Laboratory data

compound & method & unit cell volume [Å³] \\
\hline
Y3Pd (Pnma, Z = 4, powder X-ray diffraction) & experiment & 443 \\
Cu2Cl2O (Fddd, Z = 8, 293 K, diffraction) & experiment & 693 \\
PrBr3 (P63/m, 8 atoms per cell) & experiment & 240 \\
Cd3Al2(SiO4)3 (garnet, Ia-3d, 160 atoms per cell) & experiment & 1650 \\
K2ThF6 (β1, P-62m, 9 atoms per cell) & experiment & 143 \\
AlCr2B2 (Cmmm, 10 atoms per cell, powder X-ray diffraction) & experiment & 97 \\
Th2C3 (body-centred cubic, I-43d, Z = 8, synthesised at high pressure) & experiment & 626 \\
H3C2NOF2 (P21/c, 36 atoms per cell, diffraction) & experiment & 364 \\
Ce3S4 (Th3P4 type, I-43d, Z = 4, X-ray diffraction) & experiment & 642 \\
Mg6Ni16Ge7 (Fm-3m, 116 atoms per cell, Debye-Scherrer powder X-ray diffraction) & experiment & 1530 \\
C4H8Cl2CoO2 (C2/c, 68 atoms per cell, 293 K, diffraction) & experiment & 724 \\
Cs2KTiF6 (cubic elpasolite, Fm-3m, Z = 4) & experiment & 759 \\
Rb3Y2B3O9 (Pna21, 68 atoms per cell, 113 K, diffraction) & experiment & 1010 \\
Zr3Hg (A15, Pm-3n, 8 atoms per cell) & experiment & 172 \\
SrCl2O4 (Ccce, Z = 4, 293 K, diffraction) & experiment & 456 \\
Cs5Mo21S23 (P63/m, 98 atoms per cell, 293 K, diffraction) & experiment & 2220 \\